compound; symmetry; system; functional; remark; result; measured
Sc₂Mg₂Cu₂AgZn; No. 115; -; DFT-r2SCAN; -; "energy above hull 25 meV/atom; cohesive energy 3.19 eV/atom; states at Fermi level 0.59 per eV per atom; unenhanced Sommerfeld coefficient 11.20 mJ/(mol K²); density 5.33 g/cm³"; -
Fe₂Al₃; No. 139; -; PBEsol+DMFT; -; electronic heat capacity coefficient γ 18.100 mJ/(mol K²); -
CaMg₂Sb₂; No. 164; at 2 GPa; PET-OMAD-S (machine-learned potential); -; entropy at 298.15 K 174.05 J/(mol K); -
Ca₃Ga₃Ge₃O₁₄; No. 150; -; DFT-r2SCAN; -; "energy above hull 97 meV/atom; cohesive energy 5.16 eV/atom; states at Fermi level 0.32 per eV per atom; unenhanced Sommerfeld coefficient 17.5 mJ/(mol K²); density 4.49 g/cm³"; -
Li₄Cr₅Ti₃O₁₆; No. 10; -; r2SCAN+U, quasi-harmonic to first order, at constant pressure, with the electrons' part, if any; -; heat capacity at constant pressure at 300 K by r2SCAN+U 524 J/(mol K); -
YScRuSi₂; No. 119; -; DFT-r2SCAN; -; "energy above hull 102 meV/atom; cohesive energy 5.60 eV/atom; states at Fermi level 0.40 per eV per atom; unenhanced Sommerfeld coefficient 4.75 mJ/(mol K²); density 5.35 g/cm³"; -
HfCuAu₄; No. 12; -; DFT-r2SCAN; -; "energy above hull 63 meV/atom; cohesive energy 4.29 eV/atom; states at Fermi level 0.46 per eV per atom; unenhanced Sommerfeld coefficient 6.54 mJ/(mol K²); density 16.62 g/cm³; formation energy with spin-orbit coupling -0.319 eV/atom"; -
Ni₇Cu₄Zn; No. 2; -; DFT-r2SCAN; -; "energy above hull 51 meV/atom; cohesive energy 4.13 eV/atom; states at Fermi level 0.93 per eV per atom; unenhanced Sommerfeld coefficient 26.4 mJ/(mol K²); density 9.24 g/cm³"; -
CuAuSi₂; No. 10; -; DFT-r2SCAN; -; "energy above hull 48 meV/atom; cohesive energy 4.15 eV/atom; states at Fermi level 0.13 per eV per atom; unenhanced Sommerfeld coefficient 1.24 mJ/(mol K²); density 7.64 g/cm³; formation energy with spin-orbit coupling 0.003 eV/atom"; -
Zr₂Ti₄Cu₃N₃; No. 15; -; DFT-r2SCAN; -; "energy above hull 46 meV/atom; cohesive energy 5.76 eV/atom; states at Fermi level 0.62 per eV per atom; unenhanced Sommerfeld coefficient 17.5 mJ/(mol K²); density 6.48 g/cm³"; -
Ba₂AlH₇; No. 15; -; DFT-r2SCAN; -; "isochoric heat capacity (50 K) 34 J/(mol K); isochoric heat capacity (100 K) 57 J/(mol K); isochoric heat capacity (200 K) 87 J/(mol K); isochoric heat capacity (298 K) 119 J/(mol K); isochoric heat capacity (600 K) 189 J/(mol K); isochoric heat capacity (1000 K) 223 J/(mol K)"; -
LuCoC2; Amm2; -; PBEsol+DMFT; -; electronic heat capacity coefficient γ 5.056 mJ/(mol K²); Sommerfeld coefficient 5.92 mJ/(mol K²) (from 1.7 to 7.7 K, from the heat capacity, on a single crystal)
Zn₂Ge₃O₈; No. 212; -; DFT-r2SCAN; -; "volume at 300 K 10.77 Å³/atom; density at 300 K 5.65 g/cm³; static bulk modulus 163 GPa; bulk modulus at 0 K 159 GPa; bulk modulus at 300 K 158 GPa; heat capacity at constant pressure at 300 K 234 J/(mol K)"; volume 10.65 Å³/atom (diffraction), density 5.72 g/cm³ (ordered spinel, X-ray density)
CaMg₁₄Ga; No. 38; -; DFT-r2SCAN; -; "energy above hull 59 meV/atom; cohesive energy 1.82 eV/atom; states at Fermi level 0.43 per eV per atom; unenhanced Sommerfeld coefficient 16.2 mJ/(mol K²); density 2.03 g/cm³"; -
ZnO-SnO₂-In₂O₃-Ga₂O₃ glass (32.7 mol% SnO₂, 13.2 mol% In₂O₃ and 12.6 mol% Ga₂O₃, balance ZnO); -; -; r2SCAN+rVV10; a learned potential made the glass; "vibrational entropy at 300 K 2.56 k_B per atom; zero-point energy 64.0 meV/atom"; -
MgSc3Fe2; P4/mmm; -; PBEsol+DMFT; -; electronic heat capacity coefficient γ 22.236 mJ/(mol K²); -
SrNbNO2; P4mm; -; DFT-r2SCAN; -; "lowest optical phonon at the zone centre (negative if imaginary) 140.4 cm⁻¹; mean Grüneisen parameter at 300 K -0.168; heat capacity at constant pressure at 300 K 98.40 J/(mol K); entropy at 298.15 K 110.30 J/(mol K)"; -
rock-salt tin monophosphide (SnP); -; -; PET-OMAD-S (machine-learned potential); -; "mean linear thermal expansion coefficient at 300 K 15.92 10⁻⁶/K; mean Grüneisen parameter at 300 K 1.982; heat capacity at constant pressure at 300 K 48.74 J/(mol K); entropy at 298.15 K 71.82 J/(mol K)"; -
ScMgInGa; No. 47; -; DFT-r2SCAN; -; "energy above hull 23 meV/atom; cohesive energy 3.19 eV/atom; states at Fermi level 0.30 per eV per atom; unenhanced Sommerfeld coefficient 2.84 mJ/(mol K²); density 5.29 g/cm³"; -
Zr₂TiN; No. 71; -; PBEsol+DMFT; -; electronic heat capacity coefficient γ 8.008 mJ/(mol K²); -
TiTaSnC; P-6m2; -; DFT-r2SCAN; -; "energy above hull 58 meV/atom; cohesive energy 6.48 eV/atom; states at Fermi level 0.55 per eV per atom; unenhanced Sommerfeld coefficient 5.20 mJ/(mol K²); density 9.86 g/cm³; formation energy with spin-orbit coupling -0.604 eV/atom"; -
Ba₄Ti₃O₁₀; No. 42; -; DFT-r2SCAN; -; "vibrational entropy (50 K) 27 J/(mol K); vibrational entropy (100 K) 102 J/(mol K); vibrational entropy (200 K) 257 J/(mol K); vibrational entropy (298 K) 384 J/(mol K); vibrational entropy (600 K) 649 J/(mol K); vibrational entropy (1000 K) 858 J/(mol K)"; -
Ca6MgGa5; Cmmm; -; DFT-r2SCAN; -; "energy above hull 58 meV/atom; cohesive energy 2.79 eV/atom; states at Fermi level 0.47 per eV per atom; unenhanced Sommerfeld coefficient 13.2 mJ/(mol K²); density 3.38 g/cm³"; -
InCoS₂; No. 194; -; PBEsol+DMFT; -; electronic heat capacity coefficient γ 4.212 mJ/(mol K²); -